According to r2SCAN+rVV10, monoclinic I8K2Sr3 (No. 12) has a calculated bandgap of 4.58 eV. According to HSE06+SOC, conduction electrons in hexagonal CCdFO3Rb (No. 188) has a peak thermoelectric power factor per relaxation time at 300 K of 3.1 ×10¹⁰ W/(m K² s), a peak thermoelectric power factor per relaxation time at 600 K of 8.6 ×10¹⁰ W/(m K² s) and a peak thermoelectric power factor per relaxation time at 900 K of 17 ×10¹⁰ W/(m K² s). At the r2SCAN with HSE06 band edges level, S(F) in hexagonal BBaFO3Zn (No. 174) (under the most favorable growth conditions for the defect) (remark: further charges may be stable) shows a formation energy at the VBM for charge state -1 of 4.45 eV. According to r2SCAN+rVV10, cubic Cl6Rb2Rh (No. 225) has an Im ε_inter at ħω = 0.5 eV of 0.05, an Im ε_inter at ħω = 0.75 eV of 0.12, an Im ε_inter at ħω = 1 eV of 0.35, an Im ε_inter at ħω = 1.25 eV of 0.57, an Im ε_inter at ħω = 1.5 eV of 0.58 and an Im ε_inter at ħω = 2 eV of 0.03. As measured, unstrained TiS2 (C2/m) has a volume of 39.12 Å³/atom (diffraction). At the PBEsol level, cubic TiS2 (Fd-3m) (-1.5% biaxial strain in the (110) plane) shows an average volume per atom of 18.2 Å³/atom. According to r2SCAN+rVV10 and r2SCAN, MgGaAlTe2Se2 (C2) has an elastic modulus c46 of -0.2 GPa. At the HSE06+SOC level, monoclinic Ba2GaOSb (No. 11) shows an undoped Seebeck coefficient along the third-best conducting direction at 300 K of 176 uV/K, an undoped Seebeck coefficient along the third-best conducting direction at 600 K of 147 uV/K and an undoped Seebeck coefficient along the third-best conducting direction at 900 K of 131 uV/K. According to r²SCAN, monoclinic Mo2Se12Y5 (No. 12) has a Se-site bond distance averaged over the first neighbor shell of 2.772 angstrom.